First-principles data

orthorhombic PbSrO3 [Pnma] / HSE06 hybrid DFT / computed smallest valence-to-conduction band separation at the same k-point: 1.38 eV / computed band gap with SOC: 1.36 eV / computed minimum vertical band gap in the presence of SOC: 1.36 eV; vs expt.: band gap = 1.76 eV (optical)
AlAuCuZr [P-6m2] / r2SCAN meta-GGA / ε2^inter(3 eV): 14 / ε2^inter(5 eV): 12
Bi2DyO4I [P4/mmm], N_O defect / r2SCAN with HSE06 band edges / number of unpaired electrons in the +3 charge state: 2 / number of unpaired electrons in the +2 charge state: 1 / number of unpaired electrons in the +1 charge state: 0.00 / number of unpaired electrons in the 0 charge state: 1 / number of unpaired electrons in the -1 charge state: 0.00
Rh3TiLa2P4 [P-4m2] / r2SCAN meta-GGA / Rh 4d orbital occupancy per atom: 8.3 / Rh 4d-band center vs. EF (occupied states): -3.12 eV / P 3p orbital occupancy per atom: 3.6 / P 3p-band center vs. EF (occupied states): -4.18 eV
MnY2Se4 [Fd-3m] / HSE06 hybrid DFT / mean atomic volume: 27.9 Å3/atom
Al8Ga2Hf [Immm] / r2SCAN meta-GGA / shear modulus μ: 38.9 GPa / Young's modulus E: 102 GPa / Poisson coefficient: 0.31 / crystal density: 4.62 g cm⁻³ / bulk modulus: 88.1 GPa / universal elastic anisotropy (AU): 0.47
Al4AuCuSr2 [Amm2] / r2SCAN meta-GGA / density of states at the Fermi level: 0.40 per eV per atom
In6AuLa [P4/mmm] / r2SCAN meta-GGA / mean atomic volume: 26.2 Å3/atom
AgAuPt7Pd2 [Cm], under biaxial strain of -0.5% in the (010) plane / DFT (PBEsol) / near-Fermi-level density of states (DOS, window half-width ≈ 0.4 eV): 1.292 states/eV per atom / strain energy per atom: 0.383 meV/atom / ⟨σ∥⟩ (tension positive): -0.886 GPa
ZnSrBa [P4/mmm] / r2SCAN meta-GGA / bulk modulus B0: 17 GPa
Al4MgAs4Se [R3m] / PET-OMat-S (machine-learned potential) / c44: 26.13 GPa / Poisson's ratio (Voigt–Reuss–Hill average): 0.272 / longitudinal wave velocity of the polycrystalline aggregate: 5.485 km/s / shear sound speed (polycrystalline): 3.068 km/s / Debye temperature derived from elastic moduli: 351.6 K
amorphous Sc2O3, Sn on Sc's site / HSE06 hybrid DFT (remark: this method failed its lab check; a learned potential made the glass) / site-to-site spread (1σ) of the (+1/0) transition level above the valence band maximum: 0.16 eV / site-to-site spread (1σ) of the (0/-1) transition level above the valence band maximum: 0.25 eV / site-to-site spread (1σ) of the (+1/-1) transition level above the valence band maximum: 0.13 eV